crystal & symmetry & functional & remark & result & expt. \\
\hline
titanium rhodium boride (Ti2Rh6B) & Fm-3m, No. 225 & DFT-r2SCAN & - & lattice vibrational free energy at 50 K 42 meV/atom; lattice vibrational free energy at 100 K 40 meV/atom; lattice vibrational free energy at 200 K 25 meV/atom; lattice vibrational free energy at 298 K 1 meV/atom; lattice vibrational free energy at 600 K -116 meV/atom; lattice vibrational free energy at 1000 K -328 meV/atom & - \\
ReSTe & F-43m, No. 216 & HISS & - & volume 21.1 Å³ per atom & volume 21.11 Å³/atom (296 K, diffraction) \\
titanium zinc nitride (Ti3Zn2N) & P4_132, No. 213 & DFT-r2SCAN & - & modulus of rigidity (G) 107 GPa; elastic modulus 260 GPa; Poisson's ratio ν 0.22; ρ 6.02 g/cm3; K 155 GPa; universal anisotropy index (5G_V/GR + KV/KR − 6) 0.04 & - \\
wurtz-kesterite Ag2CdSnS4 & - & r2SCAN and r2SCAN+rVV10 & signs depend on the cell's orientation & Pockels tensor component r11 (electronic part) -2.29 pm/V; Pockels tensor component r21 (electronic part) 0.86 pm/V; Pockels tensor component r62 (electronic part) 0.83 pm/V; Pockels tensor component r31 (electronic part) 0.49 pm/V; Pockels tensor component r53 (electronic part) 0.48 pm/V; Pockels tensor component r23 (electronic part) 0.94 pm/V & - \\